Computed values

compound & space group & case & functional & remark & result & observed \\
\hline
Mg2ZnSnSe4 & Pmm2 & - & MACE-MPA-0 (machine-learned potential) & - & lowest optical phonon at the zone centre (negative if imaginary) -63.45 cm⁻¹ & - \\
BaNi2P2 & I4/mmm & - & r2SCAN & - & lowest optical phonon at the zone centre (negative if imaginary) 96.76 cm⁻¹ & - \\
HgZn3SeTe3 & P3m1 & - & PET-OMat-S (machine-learned potential) & - & lowest optical phonon at the zone centre (negative if imaginary) 20.62 cm⁻¹ & - \\
CaIrRuSn2 & I-4m2, No. 119 & - & PBEsol & - & lowest optical phonon at the zone centre (negative if imaginary) 65.93 cm⁻¹ & - \\
K2MgH3F & Immm, No. 71 & at a pressure of 6 GPa & r2SCAN+D4 & - & lowest optical phonon at the zone centre (negative if imaginary) 129.8 cm⁻¹; mean electronic relative permittivity 2.712; long-wavelength refractive index (mean over directions) 1.647 & - \\
MnFe2ZnN & P4/mmm, No. 123 & +2% (110) biaxial strain & PBEsol & - & lowest optical phonon at the zone centre (negative if imaginary) 151.4 cm⁻¹ & - \\
CdSiS3 & R-3, No. 148 & - & vdW-DF-C09 & - & lowest optical phonon at the zone centre (negative if imaginary) 55.56 cm⁻¹ & - \\
Pb5S3Se2 & R-3m, No. 166 & uniaxially strained by -1.5% along [0001] & SevenNet-l3i5 (machine-learned potential) & - & lowest optical phonon at the zone centre (negative if imaginary) 20.00 cm⁻¹ & - \\
Ga4PAsSb2 & P-4m2, No. 115 & using the In4PAsSb2 cell parameters & LDA & - & lowest optical phonon at the zone centre (negative if imaginary) 47.41 cm⁻¹ & - \\
Cd2SrWO6 & C2/m & - & Hartree-Fock & - & lowest optical phonon at the zone centre (negative if imaginary) 10.67 cm⁻¹ & - \\
PbSnSeS & Pmm2, No. 25 & - & r2SCAN & - & lowest optical phonon at the zone centre (negative if imaginary) -120.4 cm⁻¹ & - \\
FeOsRhGe & F-43m, No. 216 & - & SevenNet-0 (machine-learned potential) & - & lowest optical phonon at the zone centre (negative if imaginary) 15.72 cm⁻¹ & - \\
HfSc3Ta4Ga4 & I4mm & -1.5% uniaxial strain along [100] & r2SCAN & - & lowest optical phonon at the zone centre (negative if imaginary) 55.69 cm⁻¹ & - \\
beta-Si3N4 & - & +1.12% [0001]/[1-100] shear strain & r2SCAN & - & lowest optical phonon at the zone centre (negative if imaginary) 185.1 cm⁻¹; mean electronic relative permittivity 4.005; long-wavelength refractive index (mean over directions) 2.001 & Si3N4 (β, P63/m): refractive index = 2.05 (at 589 nm, least principal value, depends strongly on additives or impurities); unstrained Si3N4 (P63/m): electronic permittivity = 4 \\
2H graphite (C) & - & - & GFN1-xTB (tight binding) & - & lowest optical phonon at the zone centre (negative if imaginary) 22.15 cm⁻¹ & - \\
Au4AgIn & C2/m, No. 12 & - & MACE-MPA-0 (machine-learned potential) & - & lowest optical phonon at the zone centre (negative if imaginary) 47.95 cm⁻¹ & - \\
CaTiIr2 & P4/mmm & - & PBEsol & - & lowest optical phonon at the zone centre (negative if imaginary) 86.16 cm⁻¹; resistivity from phonons at 300 K (in the basal plane) 5.725 μΩ cm; resistivity from phonons at 300 K (along c) 4.713 μΩ cm; electron-phonon coupling constant λ 0.132; electrons' mean free path at 300 K 25.54 nm & - \\
zinc-blende CuO & - & [110] axis strained by +2.4%, remaining dimensions unchanged & HSE06 & doubtful: the cells may differ in a second way, such as a distortion that only some of them made, so their differences needn't come from the stated change & lowest optical phonon at the zone centre (negative if imaginary) 140.9 cm⁻¹ & - \\
Sc2CrN3 & I4/mmm, No. 139 & - & SevenNet-l3i5 (machine-learned potential) & not the ground state & lowest optical phonon at the zone centre (negative if imaginary) -149.3 cm⁻¹ & - \\
Al4SiC4 & P63mc, No. 186 & (0001)-plane biaxial strain: +1.5%, cell clamped out of plane & PBEsol & - & lowest optical phonon at the zone centre (negative if imaginary) 80.53 cm⁻¹ & - \\
GaVO4 & I41/amd, No. 141 & using the ScVO4 cell parameters & r2SCAN+D3(BJ)-ATM & - & lowest optical phonon at the zone centre (negative if imaginary) -96.43 cm⁻¹; mean electronic relative permittivity 4.996; long-wavelength refractive index (mean over directions) 2.235; birefringence (extraordinary less ordinary index) 0.052 & - \\
CaAgGeSi2 & I4mm, No. 107 & - & PBEsol & - & lowest optical phonon at the zone centre (negative if imaginary) 60.40 cm⁻¹ & - \\
Sn5C3Ge2 & I-4m2, No. 119 & - & PET-OMat-S (machine-learned potential) & - & lowest optical phonon at the zone centre (negative if imaginary) 44.69 cm⁻¹ & - \\
PbO2 & I4/m, No. 87 & uniaxially strained by -4.5% along [110] & HSE06 & - & lowest optical phonon at the zone centre (negative if imaginary) 48.76 cm⁻¹ & - \\